Crystal & Space group & System & Method & Remark & Linear specific heat coefficient γ [mJ/(mol K²)] & measured \\
\hline
Pt$_{2}$V$_{2}$Se$_{5}$Te$_{3}$ & P3m1, No. 156 & - & PBEsol+DMFT & - & 83.89 & - \\
L21 SnNi$_{2}$V & - & - & PBEsol+DMFT & - & 18.664 & - \\
NiTa$_{3}$ & Cmmm, No. 65 & P = 8 GPa & PBEsol+DMFT & - & 9.680 & - \\
Mn$_{4}$Pt$_{3}$ & R3, No. 146 & P = 15 GPa & PBEsol+DMFT & not the ground state & 65.520 & - \\
InPd$_{2}$Pt$_{3}$ & Fddd, No. 70 & P = 7.5 GPa & PBEsol+DMFT & - & 8.370 & - \\
TaVGe & I4/mmm, No. 139 & - & PBEsol+DMFT & - & 10.782 & - \\
Al$_{2}$Ti$_{3}$Zr$_{3}$Si & P$\bar{6}$2m, No. 189 & in the unit cell of Zr$_{3}$Ti$_{3}$Sn$_{2}$Si & PBEsol+DMFT & - & 29.178 & - \\
CoTiGeSi(100) & Pmn2$_{1}$, No. 31 & slab thickness = 3.8 Å & PBEsol+DMFT & - & 19.428 & - \\
TiZr$_{2}$Si$_{2}$(100) & P4/mbm, No. 127 & slab thickness = 6.8 Å & PBEsol+DMFT & - & 22.115 & - \\
Ni$_{5}$Ir$_{3}$ & Cmmm, No. 65 & - & PBEsol+DMFT & - & 29.928 & - \\
Sn$_{2}$Ti$_{2}$Sc$_{2}$N & I4/mmm, No. 139 & - & PBEsol+DMFT & - & 14.931 & - \\
Mn & P63/mmc & (0001) surface, 9.9 Å film & PBEsol+DMFT & - & 4.036 & - \\
NiCoP & P4/nmm, No. 129 & (100) plane strained biaxially by -1.5% & PBEsol+DMFT & - & 1.437 & - \\
La3RhS2 & I4/mmm & - & PBEsol+DMFT & - & 10.860 & - \\
Ga$_{2}$CoIr(110) & P4/mmm, No. 123 & slab thickness = 4.2 Å & PBEsol+DMFT & - & 47.20 & - \\
TiMo2Si2C5 & P3m1 & - & PBEsol+DMFT & - & 9.91 & - \\
VZrGe & I4/mmm, No. 139 & - & PBEsol+DMFT & - & 5.064 & - \\
Hf3FeIr2 & P4/mmm & +2.4% biaxial strain in the (001) plane & PBEsol+DMFT & - & 18.798 & - \\
NiPt$_{2}$Zr & I4/mmm, No. 139 & - & PBEsol+DMFT & - & 6.096 & - \\
NiGe$_{2}$ & I4/mmm, No. 139 & - & PBEsol+DMFT & - & 4.569 & - \\
CuPdRuNb & Pmmm, No. 47 & in the unit cell of NbRuNiCu & PBEsol+DMFT & - & 2.420 & - \\
Ga$_{2}$CoMn$_{3}$W$_{2}$ & I4mm, No. 107 & - & PBEsol+DMFT & - & 15.960 & - \\
Ru$_{3}$Cr & Pm$\bar{3}$m, No. 221 & - & PBEsol+DMFT & - & 14.112 & - \\
RuO$_{2}$ & C2/m, No. 12 & (001) plane strained biaxially by +0.5% & PBEsol+DMFT & - & 7.656 & RuO2 (P42/mnm): Sommerfeld coefficient 5.13 mJ/(mol K²) (from 1.1 to 10 K, from the heat capacity, on a single crystal) \\